First-principles data

Compound; Symmetry; Case; Functional; Remark; Result; measured
cotunnite-type MnF₂; -; -; HSEsol; not the ground state; largest spin moment on one atom 4.470 μB; MnF2 (rutile, P42/mnm): ordered moment 5 μB (for Mn)
KMnCl₃; I4/mcm, No. 140; -; DFT (r2SCAN); -; largest spin moment on one atom 4.506 μB; KMnCl3 (α, Pnma): ordered moment 4.6 μB (for Mn)
TiHf2NbO8; Cmmm; neutral O vacancy (next to 2 Hf and 1 Nb), 24-atom cell; AM05; doubtful: the cell's symmetry or starting geometry may have kept it from a lower structure; largest spin moment on one atom 0.639 μB; -
Cu₂FeSiSe₄; Fmm2, No. 42; -; DFT (r2SCAN); -; largest spin moment on one atom 3.272 μB; -
RbCrTeS; Cm, No. 8; -; HLE16; -; largest spin moment on one atom 3.883 μB; -
VS₂; Cmcm, No. 63; -; HSE06+D3(BJ); -; largest spin moment on one atom 1.076 μB; -
CoCu₄Sn; F4̄3m, No. 216; -; WC; "not the ground state; doubtful"; largest spin moment on one atom 1.264 μB; -
CrS2; P-3m1; -; hybrid DFT (HSE06); -; largest spin moment on one atom 2.857 μB; -
InCr₄NiSe₈; F4̄3m, No. 216; -; hybrid DFT (HSE06); doubtful; largest spin moment on one atom 3.210 μB; -
La2NiO4; I4/mmm; +2% biaxial strain in the (001) plane; DFT (r2SCAN); -; "largest spin moment on one atom 1.670 μB; energy relative to the unstrained cell 7.546 meV/atom; mean in-plane stress, positive in tension 4.728 GPa"; unstrained La2NiO4 (P42/ncm): ordered moment 1.7 μB (for Ni, roughly)
Fe₂GaSi; P4/mmm, No. 123; Nᵢ[0], 32-atom supercell; hybrid DFT (HSE06); -; largest spin moment on one atom 0.009 μB; -
Ni₂SiO₄; Fd3̄m, No. 227; -; BEEF-vdW; -; largest spin moment on one atom 1.578 μB; Ni2SiO4 (Pnma): ordered moment 2.03 μB (for Ni, 2 K, neutron powder diffraction)